First-principles data

At the r²SCAN + spin-orbit coupling level, CCo₂CrIn [P4/mmm] shows a total spin magnetisation (μ₀M_spin) of 0.82 T. At the r²SCAN + spin-orbit coupling level, La₂Ni₉Sb [Cmmm] shows a total spin magnetisation (μ₀M_spin) of 0.08 T. At the r²SCAN + spin-orbit coupling level, Co₃Mn [I4/mmm] shows a total spin magnetisation (μ₀M_spin) of 2.26 T. Measurements on Co0.75Mn0.25 (alloy, Fm-3m) find a saturation moment per atom of 0.5 μB (magnetisation). At the r²SCAN + spin-orbit coupling level, NiPt [Cmm2] shows a total spin magnetisation (μ₀M_spin) of 0.52 T. Experimentally, Ni0.5Pt0.5 (alloy, Fm-3m) has a saturation moment per atom of 0.22 μB (average moment per atom). According to r²SCAN + spin-orbit coupling, BCo₄La [P6/mmm] has a total spin magnetisation (μ₀M_spin) of 0.65 T. Measurements on it find a saturation moment per atom of 0.533 μB (CeCo4B type). At the r²SCAN + spin-orbit coupling level, Ag₃MnO₄ [C2/c] shows a total spin magnetisation (μ₀M_spin) of 0.20 T. According to r²SCAN + spin-orbit coupling, Co₅Hf₆ [Immm] has a total spin magnetisation (μ₀M_spin) of 0.21 T. According to r²SCAN + spin-orbit coupling, MnNi₁₂Zn₃ [P4/mmm] has a total spin magnetisation (μ₀M_spin) of 0.61 T. At the r²SCAN + spin-orbit coupling level, CuIn₄MnS₈ [R3m] shows a total spin magnetisation (μ₀M_spin) of 0.16 T. At the r²SCAN + spin-orbit coupling level, Fe₈Hf₃Zn [R3m] shows a total spin magnetisation (μ₀M_spin) of 1.07 T. At the r²SCAN + spin-orbit coupling level, Co₇Hf [P4/mmm] shows a total spin magnetisation (μ₀M_spin) of 1.28 T. Measurements on Co7Hf (orthorhombic) find a saturation magnetisation of 1.08 T. According to r²SCAN + spin-orbit coupling, Co₄Si₄Y₃ [Immm] has a total spin magnetisation (μ₀M_spin) of 0.09 T. At the r²SCAN + spin-orbit coupling level, CuFe₂Rh [P4/mmm] shows a total spin magnetisation (μ₀M_spin) of 1.61 T. According to r²SCAN + spin-orbit coupling, FeNi₁₅Zn₄ [P4/mmm] has a total spin magnetisation (μ₀M_spin) of 0.57 T. According to r²SCAN + spin-orbit coupling, F₆Fr₂Mn [Fm3̄m] has a total spin magnetisation (μ₀M_spin) of 0.18 T. According to r²SCAN + spin-orbit coupling, Co₃NiTi₄ [R3̄m] has a total spin magnetisation (μ₀M_spin) of 0.13 T.